First-principles data

Crystal  Space group  Case  Functional  Remark  Result  lab value
ordered PdGe₀.₅Si₀.₅  P4/mmm  -  DFT-r2SCAN  -  softest optical mode frequency at q = 0 (negative if unstable) -32.53 1/cm  -
delafossite CuO₂Sc  R3̄m  -  DFT (LDA)  -  volume per atom 12.2 Å^3/atom  volume = 12.75 Å³/atom (diffraction)
double perovskite La₂NiO₆Pt  -  -  r²SCAN+rVV10  -  computed lowest direct bandgap 1.96 eV  -
lutetium  P6₃/mmc  biaxial ε∥ = +2%, (0001) plane  DFT-PBE  without LO-TO splitting  highest Γ-point phonon frequency 128 1/cm  -
V2O5  P4/n  temperature: 300  Boltzmann equation in PET-MAD, on a structure that the potential relaxed and DFT didn't  -  coherence (tunnelling) conductivity normalised to total κL at room temperature (BTE, MLIP force constants) 14 %; four-phonon scattering fraction for heat-carrying phonons at room temperature (BTE, MLIP) 12 %; MFP below which phonons contribute 50% of κ_lat at room temperature (ML potential, BTE) 16.3 nm  -
Ca₂Ga₆Sr  P6/mmm  -  DFT-r2SCAN  -  density ρ 4.55 g/cm3; formation energy ΔEcp relative to the most competing phases 17 meV/atom; cohesive energy Ec 3.14 eV per atom; Fermi-level density of states 0.43 per eV per atom  -
Na2CO3  C2  -  DFT-r2SCAN  -  volume per atom 11.2 Å^3/atom  Na2CO3 (C2/m): volume = 11.56 Å³/atom (295 K, diffraction)
BrCaCl₂In  Cmcm  -  r²SCAN+rVV10 with independent particles and HSE06's gap  -  independent-particle electronic dielectric constant 3.91; Abbe number (νd) 18.3; spread of the absorption onset energy E_onset between polarisations 0.53 eV; α at λ = 589 nm 0.00 per μm  -
Pd2PtCu  P4/mmm  -  DFT-r2SCAN  -  density ρ 13.77 g/cm3; formation energy ΔEcp relative to the most competing phases 15 meV/atom; cohesive energy Ec 4.52 eV per atom; Fermi-level density of states 0.96 per eV per atom  -
3R-tungsten disulphide  R3m  ultrathin sheet, 5-layer stack  MACE-MPA-0+D3(BJ) (machine-learned potential)  -  cleavage energy 0.49 J/m2  -
TiGe2O6  P42/mnm  -  DFT-r2SCAN  -  density ρ 5.50 g/cm3; formation energy ΔEcp relative to the most competing phases 34 meV/atom; cohesive energy Ec 5.56 eV per atom  -
B19 Mg₀.₅Cd₀.₅  -  -  DFT-r2SCAN  -  density of states within about 0.4 eV of the Fermi energy 0.273 states/eV per atom  -